Simulation summary

Task: estimate the r²SCAN result for the V$_\text{S}$-Nb$_\text{W}$ complex in 2H-tungsten(IV) sulfide.
Answer: pair binding energy for Nb$_\text{W}$′ + V$_\text{S}^{×}$ ⇌ (Nb$_\text{W}$–V$_\text{S}$)′ (energy released on pairing) 0.07 eV

Task: estimate the r²SCAN result for tetragonal iron nickel antimonide FeNi$_{12}$Sb$_3$ (P4/mmm).
Answer: calculated energy band gap 0.00 eV

Q: What does HSE06 with spin–orbit coupling give for p-type transport in rhombohedral AlGeS (R$\bar{3}$m)?
A: The absolute Seebeck coefficient S(T = 600 K) at doping level N = 1e+18 cm⁻³ is 478 uV/K, the absolute Seebeck coefficient S(T = 600 K) at doping level N = 1e+19 cm⁻³ is 284 uV/K and the absolute Seebeck coefficient S(T = 600 K) at doping level N = 1e+20 cm⁻³ is 122 uV/K.

Q: What does r²SCAN+rVV10 give for rhombohedral SbAsTeSe$_2$ (R3m)?
A: The electric field gradient V$_{zz}$ at Sb is -0.083 ×10²¹ V/m², the asymmetry parameter η of the Sb EFG tensor is 0.00, the Sb quadrupolar coupling magnitude is 1.08 MHz, the highest NQR transition frequency for Sb is 0.325 MHz, the electric field gradient V$_{zz}$ at As is 0.21 ×10²¹ V/m² and the asymmetry parameter η of the As EFG tensor is 0.00.

Task: estimate the HSE06 result for chalcopyrite-type zinc germanium diphosphide (temperature: 300).
Answer: κ$_L$ along c at 300 K (HSE06, phonon BTE) 41.89 W/mK
Experimentally, ZnGeP2 (I-42d) has a thermal conductivity of 36 W/(m K) (along c, 300 K).

Q: What does r²SCAN give for rhombohedral potassium gadolinium oxide KGdO$_2$ (R$\bar{3}$m)?
A: The ab-plane effective electron mass is 0.84 m_0 and the electron m* (∥ c) is 0.74 m_0.

Q: What does r²SCAN give for SrCeAg2F8 (Pmmm)?
A: The cell volume per atom is 15.4 Å^3/atom.

Task: estimate the TM result for trigonal GaB$_2$P$_3$ (P3m1) (ε$_{biax}$ = +1.6% in the (0001) plane).
Answer: cell volume per atom 14.4 Å^3/atom

Task: estimate the HSE06 with spin–orbit coupling result for monoclinic barium silver bismuth selenide BaAgBiSe$_3$ (P2$_1$/m).
Answer: Seebeck coefficient α at 600 K without doping -544 uV/K and Seebeck coefficient α at 900 K without doping -388 uV/K

Q: What does optB88-vdW give for AgGaS2 (R-3m) (+2.25% shear strain between [11-20] and [1-100]) (remark: doubtful)?
A: The hole eff. mass (directional harmonic avg.) is 0.602 m_0.

Task: estimate the r²SCAN+rVV10 result for Co$_2$MnSi (110) (Fm$\bar{3}$m) on a ThTe (110) (Pm$\bar{3}$m) substrate.
Answer: work of interfacial separation 2.70 J m-2, shortest interfacial contact distance 2.71 Å and work function of Co$_2$MnSi minus that of ThTe 2.12 eV

Task: estimate the r²SCAN with spin–orbit coupling result for n-type carriers in orthorhombic calcium indium arsenide Ca$_3$In$_2$As$_4$ (Pnnm) (remark: The undoped crystal's own electrons and holes change the coefficient by 10 μV/K or more up to 10¹⁸ per cm³ at 900 K, and the second set's often at heavier doping and lower temperature too. Those values hang on the gap, and on giving electrons and holes the same relaxation time. r2SCAN usually makes a gap too narrow. HSE06 gives these bands a gap of 0.82 eV).
Answer: maximum power factor divided by relaxation time at 300 K with a Seebeck coefficient magnitude of at least 100 μV/K 6.9 ×10¹⁰ W/(m K² s)